First-principles data

Ge3Sb3Sc10 [P-62m] by r²SCAN => EFG tensor eigenvalue Vzz for Ge 7.21 ×10²¹ V/m², EFG asymmetry parameter η at the Ge site 0.27, magnitude of CQ(Ge) 34.2 MHz, highest nuclear quadrupole resonance frequency of germanium 5.66 MHz, EFG tensor eigenvalue Vzz for Sb 10.5 ×10²¹ V/m², EFG asymmetry parameter η at the Sb site 0.09
ordered SnSe0.5Te0.5 [Pmn21] by r2SCAN+rVV10 => mean atomic volume 29.9 A^3/atom
CHfNTi [P4mm] by MACE-MPA-0 (machine-learned potential) => minimum optical phonon frequency ω_min at the Γ point (imaginary modes negative) 97.99 cm⁻¹
AsBiSr2Zn [P21/m] by r2SCAN+rVV10 => mean Sr on-site force constant 61 N/m, mean Zn on-site force constant 88 N/m, mean Bi on-site force constant 73 N/m, mean As on-site force constant 116 N/m
Rb2SnCl2F2 [I4/mmm] by r2SCAN+rVV10 => theoretical direct band gap 2.56 eV, theoretical electronic band gap Eg with SOC included 2.41 eV
BaPt5Si2 [Immm] by r²SCAN => mean atomic volume 17.8 A^3/atom
ordered Ba0.5Sr0.5As [P-62m], at 300 K by r2SCAN+rVV10 => lattice thermal conductivity along the a axis 1.9 W/m-K, lattice contribution to the b-axis thermal conductivity 1.9 W/m-K, LTC along the c-axis 1.6 W/m-K
Ru3(CO)6Cl6·8H2O [P-1] by r2SCAN+rVV10 => electron band mass 12.00 m0
Br6InSb [C2] by r2SCAN+rVV10 shifted to the HSE06 gap => long-wavelength refractive index 2.21, high-frequency dielectric constant 4.87, RI at 589 nm 2.34, birefringence in the long-wavelength limit 0.049, optical anisotropy Δn (589 nm) 0.057, Abbe's number 12
CaMg2Pd9 [P4/mmm] by r²SCAN => nearest-neighbour bond length d(Mg–Pd) 2.76 angstrom, minimum Pd–Pd interatomic distance 2.76 angstrom, nearest-neighbour bond length d(Ca–Pd) 2.82 angstrom
TaMoPt2 [Pmm2] by r²SCAN => formation energy from the elements -0.53 eV/atom
Cu3Au-type MnPd3 by r²SCAN => wavelength of the dip in R(λ) 620 nm, reflectivity at the dip wavelength 56 %
Cs3PmBi2Te6 [C2/m] by r2SCAN+rVV10 (remark: 4f levels left out) => E_hull 5 meV per atom, mass per unit volume 5.89 g/cm^3, heat of formation with spin-orbit effects included -1.008 eV/atom
Fe5Mn [P4/mmm], double counting: fixed, bands: pbesol, kelvin: 600 by PBEsol+DMFT at 600 K with a fixed double counting, paramagnetic => band gap of the paramagnetic state from DMFT 0.0 eV, maximum single-axis long-lived local moment of the paramagnetic phase from DMFT 2.94 μB, largest instantaneous local magnetic moment along one axis from DMFT 3.29 μB
TiGe2O6 [C2/c], holes by r2SCAN+SOC => thermoelectric power (TEP) at 300 K with doping of 1e+18 per cubic centimetre 685 μV K⁻¹, thermoelectric power (TEP) at 300 K with doping of 1e+19 per cubic centimetre 487 μV K⁻¹, thermoelectric power (TEP) at 300 K with doping of 1e+20 per cubic centimetre 293 μV K⁻¹, thermoelectric power (TEP) at 300 K with doping of 1e+21 per cubic centimetre 122 μV K⁻¹
HfPd5 [Cmmm] by PBEsol => mean atomic volume 15.2 A^3/atom
Co5GaSc12 [Immm] by r²SCAN => shear modulus 39.5 GPa, elastic modulus (E) 101 GPa, Poisson's ratio (μ) 0.28, mass per unit volume 4.38 g/cm^3, bulk modulus −V(∂P/∂V) 74.8 GPa, universal anisotropy 0.03
TiPtSi [F-43m] by r²SCAN => total magnetic moment per atom 0.00 μB/atom
Nb5PdTi6 [Immm] by r²SCAN => Ti 3d projected DOS at the Fermi level (states/eV per Ti atom) 1.37, Nb 4d projected DOS at the Fermi level (states/eV per Nb atom) 1.22, Pd 4d projected DOS at the Fermi level (states/eV per Pd atom) 0.19
Ag2MgSiS4 [I-4], electrons by HSE06+SOC => thermoelectric power (TEP) at 600 K with doping of 1e+18 per cubic centimetre -407 μV K⁻¹, thermoelectric power (TEP) at 600 K with doping of 1e+19 per cubic centimetre -217 μV K⁻¹, thermoelectric power (TEP) at 600 K with doping of 1e+20 per cubic centimetre -73 μV K⁻¹
Ge2SeS [Pmc21], (012) surface, ending in S over Se and Ge, from the bulk band edges by HSE06 => valence band maximum below the vacuum level 5.59 eV; vs expt.: Ge2SeS (alloy, Pnma): surface ionisation energy 5.6 eV (XPS)
CaInPt [Pnma] by r²SCAN => mean Ca on-site force constant 64 N/m, mean Pt on-site force constant 90 N/m, mean In on-site force constant 105 N/m
C4Ni13Y4 [Cmmm] by r²SCAN => slope of ln(magnetic moment) vs. ln(volume) 6.38, bulk modulus −V(∂P/∂V) 170 GPa
Sr2ZrO2S2 [I4/mmm] by HSE06 => strong optical absorption onset E_onset at 10 μm⁻¹ 4.094 eV, reflectance at 589 nm 14.61 %, RI at 589 nm 2.237, extinction coefficient k at 589 nm 0.000, RI at 193 nm 2.584, extinction coefficient k at 193 nm 0.789
C3H9ClSn [P21/m] by HSE06+D3 => theoretical bandgap energy 6.05 eV
Sr2MgZn3Al4 [P-4m2] by r²SCAN => colour parameter L* 80, a* coordinate in CIELAB color space 3, CIELAB b* 1, C* 3
AlRhSi6 [R-3], (02-21)-oriented surface by r²SCAN (remark: may be polar) => surface energy per unit area 1.24 J/m²
Cs2I6Se [Fm-3m] by r2SCAN+rVV10 => formation energy from the elements -0.85 eV/atom
F12H7Ir [C2/m] by r2SCAN+rVV10 => electron density-of-states effective mass 26 m0, conduction-band effective DOS at 300 K 3.3e+21 cm⁻³, separation between the lowest conduction band and the next one of the same spin 0.24 eV, DOS effective mass m*_DOS (holes) 23 m0, valence-band effective DOS at 300 K 2.8e+21 cm⁻³, energy separation to the next valence band of the same spin 0.52 eV
4H-CSi [P63mc], Be_C defect, site 2a at 0 0 0.19, in the growth that favours it most by r2SCAN with HSE06 band edges (remark: further charges may be stable) => defect formation energy ΔHD,q (q = -2, EF = EV) 9.60 eV
BiBrMnS2 [C2/m], (100)-oriented surface, 18.7 Å film by HISS (remark: not the ground state) => highest spin moment of any atom 4.667 μB
OZn [Pnma], (001)-oriented surface, 13.0 Å film by PBEsol => valence band maximum below the vacuum level 5.37 eV; vs expt.: OZn (P63mc): surface ionisation energy 7.92 eV